Computed values

## TiTaSi₂ (Pmm2)
PET-MAD-S 1.6 (machine-learned potential) results
shear modulus (Hill average): 75.45 GPa
Young's modulus (Hill average): 193.0 GPa

## alpha-Zr (P63/mmc), at 4.5 GPa
PBEsol results
elastic constant C13: 87.31 GPa
elastic constant C33: 192.9 GPa
elastic constant C44: 19.69 GPa
Poisson's ratio (Hill average): 0.382
longitudinal speed of sound in a polycrystal: 4.631 km/s
transverse speed of sound in a polycrystal: 2.021 km/s
measured: Zr (P63/mmc) at ambient pressure: C13 65.3 GPa (single crystal, ultrasonic), C33 164.9 GPa (single crystal, 300 K), longitudinal speed of sound 4700 m/s, transverse speed of sound 2.3 km/s; Zr (hcp, P63/mmc) at ambient pressure: Poisson's ratio 0.33 (polycrystal, 97.6% purity, textured); Zr (hexagonal, P63/mmc) at ambient pressure: C44 32.1 GPa (single crystal, 298 K)

## ZrB₂ (P6/mmm), constrained to the TaB₂ lattice
r2SCAN results
phonon-limited resistivity at 300 K: 3 μΩ cm
measured: unstrained ZrB2 (hexagonal, P6/mmm): resistivity 9.2 μΩ cm

## LaY₃ (Pm-3m)
r2SCAN results
volume: 34 Å³/atom

## VI₂Br (C2/m)
r2SCAN+rVV10 results
remark: the magnetic order is undecided
net magnetic moment: 0.5 μB/atom

## SmHg₂Ga₂ (I4/mmm)
the Hubbard-I limit (on PBEsol, with multiplets scaled to measurement) results
f ion's valence in the Hubbard-I limit: 3
energy to bring an electron from the filled bands into the f shell, in the Hubbard-I limit: 0.5 eV

## Gd2Mn2Cl (R-3m)
PBE results
density: 6.35 g/cm³
energy above competing phases: 26 meV/atom
cohesive energy: 3.93 eV/atom
states at Fermi level: 0.46 per eV per atom

## CdO, (001) slab, about 12 Å thick, with iron in place of the outermost cadmium
PBE results
net magnetic moment: 0.8 μB/atom

## CaLa3Sb2 (I4mm)
PBEsol with the coupling to phonons results
Sommerfeld coefficient γ: 20.13 mJ/(mol K²)

## rock-salt ScSb (Fm-3m)
PET-OMAD-S (machine-learned potential) results
Poisson's ratio (Hill average): 0.271
longitudinal speed of sound in a polycrystal: 4.508 km/s
transverse speed of sound in a polycrystal: 2.526 km/s
elastic Debye temperature: 288.4 K

## LaCu₃Ga₄O₁₂ (C2/m)
r2SCAN results
energy above competing phases: 48 meV/atom

## LaYCu2O4 (P2/m)
PBEsol+U results
remark: doubtful
hole mass (harmonic mean over directions): 1.266 m_e